Task: estimate the r2SCAN+rVV10 result for TlBiSe₂ (P6₃/mmc, hexagonal).
Answer: atomic volume 29 A^3/atom

Q: What does PBE give for ScCo2 (Fd-3m)?
A: The frozen-geometry energy gain of ferromagnetic over antiparallel order is 20.2 meV per magnetic atom, the change in the magnetic energy difference (antiparallel minus parallel) per 1% volume increase is 2.58 meV per magnetic atom, the relative volume excess of the ferromagnetic state over the antiparallel spin state is 1.44 % and the ratio of magnetic moment magnitudes, parallel to antiparallel spin order is 1.85.

Task: estimate the PBE result for Ta6OsSi2 (I4/mcm).
Answer: crystallographic density D_x 14.60 g/cm³, decomposition energy ΔE_d (compound minus competing phases) 59 meV/atom, cohesive energy (E_coh) 7.81 eV per atom and DOS at the Fermi level 0.77 per eV per atom

Q: What does r2SCAN+rVV10 give for TlBiS₂ (P4/nmm, tetragonal)?
A: The atomic volume is 27 A^3/atom.
Experiment gives TlBiS2 (R-3m) a volume of 26.59 Å³/atom (295 K, diffraction).

Task: estimate the r2SCAN+rVV10 result for Li₃TeF (Pm-3m, cubic).
Answer: crystallographic density D_x 3.81 g/cm³ and cohesive energy (E_coh) 3.57 eV per atom

Q: What does r2SCAN+U give for SrMoO₃ (C2/m, monoclinic)?
A: The net spin moment is 0.0 Bohr magnetons per atom.

Task: estimate the r2SCAN+rVV10 result for Rb₂GeTeSe₂ (C2/m, monoclinic).
Answer: net spin moment 0.0 Bohr magnetons per atom

Q: What does PET-OMAD-S (machine-learned potential) give for TiNb₂Ru₃ (P4/mmm, tetragonal)?
A: The wavenumber of the lowest-lying optical phonon at the Brillouin zone centre (negative if imaginary) is 70.77 cm⁻¹.

Task: estimate the r2SCAN result for RbPtAs (P2₁/c, monoclinic) (treated as non-magnetic).
Answer: crystallographic density D_x 7.01 g/cm³, cohesive energy (E_coh) 3.73 eV per atom and DOS at the Fermi level 0.21 per eV per atom

Q: What does TPSS give for Sn₂SSe₃ (Pc, monoclinic)?
A: The harmonic mean of the directional hole effective masses is 1.355 m_0.

Task: estimate the r2SCAN+rVV10 result for Tl₃SbS₃ (R3m, rhombohedral).
Answer: minimum optical phonon frequency at q = 0 34 cm⁻¹, ω_max(Γ) with LO–TO splitting 332 cm⁻¹ and mean wavenumber of the polar vibrational modes 77 cm⁻¹

Task: estimate the PBE result for MnF3 (Pm-3m).
Answer: largest atomic magnetic moment 3.33 μB, magnetisation μ_0M 0.81 T, unsigned degree of spin polarisation at E_F 100 % and energy by which FM order is favored over the best competing order 68 meV per magnetic atom
When MnF3 (monoclinic, C2/c) is measured, the ordered moment is 4 μB (for Mn, neutron diffraction).

Task: estimate the r2SCAN result for Cu₃AuB₄Se₈ (P-4, tetragonal).
Answer: calculated band gap including spin-orbit coupling 1.81 eV

Task: estimate the r2SCAN result for GaOF (Pmn2₁, orthorhombic).
Answer: enthalpy of formation -2.4 eV per atom

Task: estimate the LDA result for AlB2-type YB₂ (-1% [11-20] uniaxial strain).
Answer: atomic volume 12 A^3/atom
In the lab, unstrained YB2 (P6/mmm) shows a volume of 11.98 Å³/atom (diffraction).

Q: What does rigid-ion Morse (force field) give for MgSiO3 (C2/m)?
A: The atomic volume is 9 A^3/atom.
Measurements on MgSiO3 (Pbca) find a volume of 10.39 Å³/atom (diffraction).

Task: estimate the a learned potential, quasi-harmonic to first order, on a structure that the potential relaxed and DFT didn't result for Nb₅B₃C (Cmcm, orthorhombic).
Answer: thermal expansion coefficient along the c axis at 300 K from a machine-learned potential 3.1 ppm/°C

Q: What does r2SCAN give for K₄CrMoO₈ (P2₁/m, monoclinic)?
A: The atomic volume is 18 A^3/atom.

Q: What does HSE06 give for BaMg₂Bi₂ (P-3m1, trigonal)?
A: The calculated direct gap E_g^dir is 1.07 eV.

Q: What does r2SCAN+rVV10 give for NaTlS (P2₁/m, monoclinic)?
A: The crystallographic density D_x is 5.69 g/cm³ and the cohesive energy (E_coh) is 3.02 eV per atom.

Task: estimate the PBE result for EuGa (C2/m, monoclinic).
Answer: calculated bandgap energy 0.0 eV

Task: estimate the PBEsol result for Ti₂AlB (P6₃/mmc, hexagonal).
Answer: enthalpy of formation -0.4 eV per atom

Task: estimate the PBEsol result for Ti₂RuCu (P4mm, tetragonal).
Answer: enthalpy of formation -0.2 eV per atom

Q: What does PBEsol give for BNO₄ (I-4, tetragonal)?
A: The C33 is 241.1 GPa, the C44 is 134.4 GPa, the Poisson's ratio (Voigt–Reuss–Hill average) is 0.181, the polycrystalline longitudinal sound velocity is 9.098 km s⁻¹, the S-wave velocity of the polycrystalline material is 5.676 km s⁻¹ and the elastic-constant Debye temperature T_D is 929.2 K.